First-principles data

- Pt<sub>2</sub>AgAu (P2/m): SevenNet-0 (machine-learned potential) V/N 16.6 A^3/atom
- BaLaAu<sub>2</sub>Zn<sub>2</sub> (P-3m1): DFT-r2SCAN V/N 25.7 A^3/atom
- TaPd<sub>9</sub>Zn<sub>2</sub> (P4/mmm): DFT-r2SCAN V/N 14.8 A^3/atom
- SrCaNi<sub>4</sub>F<sub>12</sub> (C2/m), (001)-plane biaxial strain: +2%: DFT-r2SCAN V/N 13.5 A^3/atom
- La<sub>4</sub>Zn<sub>3</sub>Cu (Pmm2): PET-OMat-S (machine-learned potential) V/N 26.5 A^3/atom
- ordered ScAs<sub>0.8</sub>P<sub>0.2</sub> (I4/m): DFT-r2SCAN V/N 20.2 A^3/atom
- Mg2Ir12P7 (P-6): DFT-r2SCAN V/N 14.4 A^3/atom
- Ti3AuC (P21/m): DFT-r2SCAN V/N 14.5 A^3/atom
- W<sub>2</sub>O<sub>7</sub> (I-4): DFT-r2SCAN V/N 15.0 A^3/atom [lab value: W2O7 (Fd-3m): volume 14.77 Å³/atom (diffraction)]
- La<sub>3</sub>Au<sub>3</sub>Al<sub>4</sub>Ga<sub>2</sub> (Cm): DFT-PBEsol V/N 21.8 A^3/atom
- CoNi<sub>7</sub>Si<sub>2</sub> (I4/mmm): DFT-PBEsol (remark: not the ground state) V/N 11.4 A^3/atom
- m-HfO<sub>2</sub>: DFT (LDA) V/N 11.1 A^3/atom [lab value: volume 11.53 Å³/atom (diffraction)]